Calculated properties

Calculations on stishovite (SiO2) in P42/mnm (uniaxial strain ∥ [100]: +2%, transverse dimensions constant) with GGA-PBEsol yield an energy relative to the unstrained cell of 3.790 meV/atom and a uniaxial stress, positive in tension of 8.037 GPa. Calculations on CsLiS in P4/nmm with r²SCAN+rVV10 yield a density of 3.75 g/cm³, an energy above competing phases of -24 meV/atom and a cohesive energy of 3.24 eV/atom. With PBE+D3(BJ), we obtain for LiSbTe2(11-20) in R-3m (film 8.5 angstroms in thickness) a surface ionization energy of 4.49 eV. Calculations on thiospinel CuIr2S4 in Fd-3m with r²SCAN yield a least plasma energy over polarisations of 2.26 eV, a share of sunlight that a flat surface absorbs of 65 %, a transmittance of daylight through a film 200 nm thick of 1 % and a ratio of the second-greatest to the greatest of the three principal plasma energies of 1. Calculations on Li5Lu3Pd8 in Pm-3m with a learned potential, quasi-harmonic to first order, on a structure that the potential relaxed and DFT didn't yield a mean linear thermal expansion at 300 K by a learned potential of 15.2 10⁻⁶/K, a mean linear thermal expansion from 300 to 1000 K by a learned potential of 16.1 10⁻⁶/K, a mean Grüneisen parameter at 300 K by a learned potential of 1.71, a thermal pressure coefficient at 300 K by a learned potential of 4.10 MPa/K, a thermal expansion along a at 300 K by a learned potential of 15.2 10⁻⁶/K and a thermal expansion along b at 300 K by a learned potential of 15.2 10⁻⁶/K. With r²SCAN+U, we obtain for NaFe(SO4)2 in C2/m a formation energy of -1.75 eV per atom. Calculations on Cr2Ir2C in R-3m with r²SCAN yield a largest atomic moment of 0.85 μB, a magnetisation of 0.00 T, a size of the spin polarisation at Fermi level of 0.0 % and a lead of parallel spins over the best other order of -18 meV per magnetic atom. With r²SCAN+rVV10, we obtain for ZrWGe2 in P-6m2 a density of states within about 0.2 eV of the Fermi level of 0.843 states/eV per atom and a mean Fermi velocity of 3.949 10⁵ m/s. With r²SCAN+D3, we obtain for LiSrSb in Pnma a net magnetic moment of 0.00 μB per atom. Calculations on TiAl2 in P6/mmm with r²SCAN yield a net magnetic moment of 0.00 μB per atom. Calculations on NiSe2 in Pa-3 with PET-OMAD-S (machine-learned potential) (remark: without LO-TO splitting) yield a highest zone-center phonon frequency of 220 cm⁻¹. With r²SCAN, we obtain for Fe5Al3 in I4/mmm a volume of 12.6 Å³ per atom. With PET-MAD-S 1.6 (machine-learned potential), we obtain for SnZnTe2 in P-4m2 a lowest optical phonon at the zone centre (negative if imaginary) of 30.30 cm⁻¹. With r²SCAN+rVV10, we obtain for Al(OH)2F·2H2O in Imm2 a volume of 7.5 Å³ per atom. Calculations on TiAgIrAl in F-43m with GGA-PBEsol yield a bulk modulus of 186 GPa. Calculations on V in Im-3m with MACE-MPA-0 (machine-learned potential) yield a volume of 13.2 Å³ per atom. As measured, V (Im-3m) has a volume of 13.73 Å³/atom (diffraction). Calculations on Au2HfCl4F2 in Fmmm with r²SCAN yield a density of 5.42 g/cm³, an energy above competing phases of 47 meV/atom and a cohesive energy of 4.05 eV/atom. Calculations on Ti2TaRu3 in P4/mmm with PET-OMat-S (machine-learned potential) yield a volume of 15.1 Å³ per atom. Calculations on α-Zr2N2S (+3% (0001) biaxial strain) with GGA-PBEsol yield a transverse speed of sound in a polycrystal of 3.777 km/s and an elastic Debye temperature of 510.0 K. Calculations on LuTiO3I in C2/m with HSE yield a calculated band gap of 2.83 eV. With anisotropic Eliashberg theory in PBEsol, we obtain for PaAsO in P4/nmm a superconducting temperature by anisotropic Eliashberg theory of 0.0 K. With r²SCAN, we obtain for Ca4Bi2O in I4/mmm a calculated band gap of 1.20 eV. With r²SCAN+rVV10, we obtain for BiCdO2I in P21/m a density of 7.30 g/cm³, an energy above competing phases of -4 meV/atom and a cohesive energy of 3.40 eV/atom. With r²SCAN0, we obtain for MgHfO3 in R-3 a volume of 11.3 Å³ per atom. Calculations on alpha-FeSO4 in Cmcm with HSE yield a largest atomic moment of 3.45 μB, a magnetisation of 0.00 T and a lead of parallel spins over the best other order of -5 meV per magnetic atom. Experimentally, FeSO4 (Cmcm) has an ordered moment of 4.1 μB (CrVO4 type, for Fe). With r²SCAN+rVV10, we obtain for hexagonal Sb2Te in P-3m1 a net magnetic moment of 0.00 μB per atom. With r²SCAN, we obtain for SrRh5Si3 in Cmcm a density of 7.64 g/cm³, a cohesive energy of 5.50 eV/atom and a states at Fermi level of 0.71 per eV per atom. Calculations on CsK3Pd2H4 in P4/mmm (gap: HSE06, wavelength: 589, thickness: 500) with r²SCAN with independent particles and HSE06's gap, at long wavelengths yield a long-wave refractive index by independent particles of 2.22 and a long-wave birefringence by independent particles of 0.395. Calculations on MoWC2 in P-3m1 with GGA-PBEsol yield a volume of 10.3 Å³ per atom. Calculations on CaUSn6 in Fm-3m with GGA-PBE yield a largest atomic moment of 2.10 μB, a magnetisation of 0.00 T, a size of the spin polarisation at Fermi level of 0.0 % and a lead of parallel spins over the best other order of -70 meV per magnetic atom. With r²SCAN, we obtain for PbSc2Br6Cl2 in P2 a static dielectric constant of 12.7. With GGA-PBEsol, we obtain for BeZnS2 in P3m1 a static dielectric constant of 8.1.